Calculated properties

hexagonal intermetallic MgAuGa (#189) | r²SCAN | bare Drude plasma energy 5.90 eV | lowest of the three principal unscreened plasma energies 5.61 eV | lowest plasmon frequency 11.12 eV | localized surface plasmon resonance quality factor −ε_1/ε_2 at 633 nm 0.69 | percentage of solar radiation absorbed by an opaque slab 28 % | visible light transmittance of a 10 nm film 23 %
cubic intermetallic ErZrCo2 (#225), +3% biaxial strain in the (110) plane, other dimensions held | GGA-PBEsol | largest on-site spin moment 2.593 μB | direction-averaged in-plane stress σ_ip (positive for tension) 7.133 GPa
rhombohedral niobium tungsten sulfide NbW3S8 (#166) | rVV10 | ΔE_f -0.76 eV per atom
β-GaSe (P63/mmc), +1.5% uniaxial strain along [1-100] | PET-OMat-S+D3(BJ) (machine-learned potential) | lowest ω_opt(Γ) (< 0 if imaginary) 17.82 1/cm
scheelite-type lead tungstate, on the r2SCAN structure | G0W0 and the Bethe-Salpeter equation, for the lowest exciton, which may be dark or indirect (remark: estimated for the indirect exciton, with the direct one at 4.62 eV) | theoretical optical band gap energy 4.53 eV; vs measured: band gap = 4.7 eV (thermoluminescence and photocurrent)
Sc2MgRu (P4/mmm) | r²SCAN | zz component of the Sc electric-field-gradient tensor in its principal axis system 1.21 ×10²¹ V/m² | (V_xx − V_yy)/V_zz at the Sc site 0.00 | abs(C_Q) for Sc 6.41 MHz | Sc NQR frequency ν_NQR (highest line) 1.37 MHz | zz component of the Mg electric-field-gradient tensor in its principal axis system -0.09 ×10²¹ V/m² | (V_xx − V_yy)/V_zz at the Mg site 0.00
monoclinic CaAlSiO4F (#15), point defect Cl_O, site 8f at 0.2 0.43 0.91 | HSE | (+/−) level relative to the valence band maximum 5.66 eV | (+/−) level's depth below the conduction band minimum 1.60 eV
trigonal Zr8O2N (#164) | r2SCAN+rVV10 | bulk modulus K 134 GPa
hexagonal nickel carbodiimide (#194) | r²SCAN | bulk modulus K 135 GPa
monoclinic strontium aluminum silicide Sr3Al2Si4 (#12) | r²SCAN | ΔE_f -0.43 eV per atom
tetragonal barium neodymium cobalt sulfide BaNd2CoS5 (#140) | r²SCAN | valence-band hole effective mass within the ab plane 1.7 m_e | c-axis hole effective mass 1.7 m_e
tetragonal intermetallic Ti4RhGa3 (#123) | r²SCAN | interband ε_2 at 0.5 eV 56 | interband ε_2 at 0.75 eV 50 | interband ε_2 at 1 eV 39 | interband ε_2 at 1.25 eV 34 | interband ε_2 at 1.5 eV 31 | interband ε_2 at 2 eV 24